DFT results

- ordered Mg₀.₅Cd₀.₅SnAs₂ (I-4), Sn vacancy, 2d site at (0, 0.5, 0.75), at the chemical potential limit giving the lowest defect formation energy: r²SCAN+rVV10 with HSE06 band edges formation energy with Fermi level at valence band top (charge +2) 1.63 eV, formation energy with Fermi level at valence band top (charge +1) 1.90 eV, formation energy with Fermi level at valence band top (charge 0) 1.83 eV, formation energy with Fermi level at valence band top (charge -1) 3.11 eV, formation energy with Fermi level at valence band top (charge -2) 4.36 eV
- Y₄MnOSe₆ (P6₃mc), for T = 300 K: r2SCAN meta-GGA frequency below which heat is carried (50%) 43 cm-1, frequency below which heat is carried (90%) 161 cm-1
- Y6MgRh2 (Immm): r2SCAN meta-GGA formation energy -0.47 eV per atom
- Pd₃Bi₂S₂ (C2/m): r²SCAN with spin–orbit coupling (remark: The undoped crystal's own electrons and holes change the coefficient by 10 μV/K or more up to 10²¹ per cm³ at 300 K, up to 10²¹ at 600 K and up to 10²¹ at 900 K, and the second set's often at heavier doping and lower temperature too. Those values, of which some even have their sign reversed, hang on the overlap, and on giving electrons and holes the same relaxation time. r2SCAN can close a real gap. HSE06 gives these bands no gap) undoped conductivity over relaxation time (third, 300 K) 100 ×10¹⁸ per Ω m s, undoped conductivity over relaxation time (third, 600 K) 100 ×10¹⁸ per Ω m s, undoped conductivity over relaxation time (third, 900 K) 100 ×10¹⁸ per Ω m s
- Cu (100) contact to YCuS₂ (100), lattice match 2: r²SCAN+rVV10 with HSE06 band edges (remark: this method failed a lab check: a barrier's change between two metals on one substrate) electron barrier 0.698 eV, hole barrier 1.95 eV
- Nb5Ge3C (P63/mcm), (21-30) surface: r2SCAN meta-GGA work function 4.55 eV
- C₂₈H₁₆S₂ (P2₁/c): HISS computed band gap 2.79 eV
- LiAcO(TeO₃) (P2₁/m): r2SCAN meta-GGA computed least direct gap with spin-orbit coupling 3.31 eV
- Cu₇PS₆ (P2₁3): r2SCAN meta-GGA field gradient Vzz (P) 0.34 ×10²¹ V/m², field gradient's asymmetry (P) 0.00
- Na₂In₂GeSe₆ (Cc), geometry: r2SCAN-rVV10: an optimally tuned hybrid with spin-orbit coupling computed least direct gap 3.02 eV [observed: band gap 2.47 eV (powder, UV-vis-NIR diffuse reflectance)]
- Ba₂LaIn₃ (Cmmm): r2SCAN meta-GGA electrons per atom (filled shells, Ba 5p) 5.9, band centre from the Fermi level (filled shells, Ba 5p) -14.14 eV, electrons per atom (filled shells, La 5d) 2.2, band centre from the Fermi level (filled shells, La 5d) -1.90 eV, electrons per atom (filled shells, La 4f) 0.1, band centre from the Fermi level (filled shells, La 4f) -0.93 eV
- ordered Cd₀.₅Zn₀.₅Se₀.₅Te₀.₅ (P3m1), under biaxial strain of -4.5% in the (0001) plane, other dimensions fixed: Stillinger-Weber (force field) lowest optical phonon at the zone centre (negative if imaginary) 42.68 cm⁻¹
- Li2HgO2 (I4/mmm): r2SCAN meta-GGA mean Bader charge (Li) 0.90 e, mean Bader charge (Hg) 0.72 e, mean Bader charge (O) -1.26 e
- ScNbNi4Al2 (P-6m2): r2SCAN meta-GGA bulk modulus 155 GPa
- CoPtAl₂ (P4/mmm): r2SCAN meta-GGA formation energy -0.79 eV per atom
- Lu2Si2O7 (P21/c), (001) surface, ending in half a plane of O over Si, O, Lu, O, O, O, Lu, O, Si and 2 O: r2SCAN meta-GGA filled surface states above valence top 0.92 eV, empty surface states below conduction bottom 0.28 eV, tensile surface stress averaged over directions 0.3 N/m
- Hf₂TiPt₉ (P4/mmm): r2SCAN meta-GGA reflectance (450 nm) 58 %, reflectance (550 nm) 59 %, reflectance (633 nm) 60 %, reflectance (650 nm) 59 %
- ordered Ta₁.₅Nb₀.₅Ru (Cmmm): r2SCAN meta-GGA absorption of a small sphere in water (400 to 700 nm) 8.8 μm²/μm³, absorption of a small sphere in water (700 to 1350 nm) 3.2 μm²/μm³
- C₁₀H₁₁NO₂ (P-1): r²SCAN+rVV10 electron mass (at 6° from the normal to the bc plane) 2.0 m_e, electron mass (along b) 13 m_e
- glassy 50SnO₂-30SiO₂-20WO₃ (mol%): r²SCAN+rVV10 (remark: a learned potential made the glass; this method failed its lab check; its conductivities tend to be low) Allen-Feldman thermal conductivity at 300 K 0.516 W/(m K), thermal diffusivity at 300 K 0.257 mm²/s
- C54 titanium digermanide, uniaxially strained by -1.5% along [001]: SCAN volume 15.5 Å³ per atom [observed: unstrained TiGe2 (Fddd): volume 15.97 Å³/atom (diffraction)]
- (001)-oriented Ba₄Mn₃O₁₀ surface (Cmce): r2SCAN meta-GGA surface energy 0.88 J/m²
- Ca₄MgAl₂Si₃O₁₄ (P1): r2SCAN meta-GGA (remark: signs depend on the cell's orientation) second-harmonic coefficient (d16) -0.08 pm/V, second-harmonic coefficient (d11) 0.07 pm/V, second-harmonic coefficient (d32) 0.07 pm/V, second-harmonic coefficient (d31) -0.04 pm/V
- Na₃BiO₃ (I-43m): r2SCAN meta-GGA bulk modulus 45 GPa